Reported measurements

Task: give the experimental result for BaMg2Pb2 (CaBe2Ge2 type, P4/nmm, 10 atoms per cell, X-ray diffraction).
Answer: unit-cell volume 302.8 Å³, or 30.27 Å³ per atom

Q: What unit-cell volume has been measured for NaMg2V3O10 (P-1, Z = 2, 293 K, diffraction)?
A: 402.6 Å³, or 12.58 Å³ per atom.

Task: give the experimental result for Tl2CrO4 (C2/m, 56 atoms per cell, 292 K, diffraction).
Answer: unit-cell volume 999.1 Å³, or 17.84 Å³ per atom

Task: give the experimental result for Co9S8 (Fm-3m, Z = 4, actual composition Co8.85S8, X-ray diffraction).
Answer: unit-cell volume 977.1 Å³, or 14.37 Å³ per atom

Q: What unit-cell volume has been measured for CdS (P63mc, 4 atoms per cell)?
A: 99.47 Å³, or 24.87 Å³ per atom.

Q: What unit-cell volume has been measured for ZnTeCH5N (Pbca, Z = 8, X-ray diffraction)?
A: 943.1 Å³, or 13.10 Å³ per atom.

Task: give the experimental result for Cs2WCl6 (K2PtCl6 type, Fm-3m, Z = 4, X-ray powder diffraction).
Answer: unit-cell volume 1083 Å³, or 30.09 Å³ per atom

Q: What unit-cell volume has been measured for CaCoSi2O6 (C2/c, 40 atoms per cell, diffraction)?
A: 443.5 Å³, or 11.09 Å³ per atom.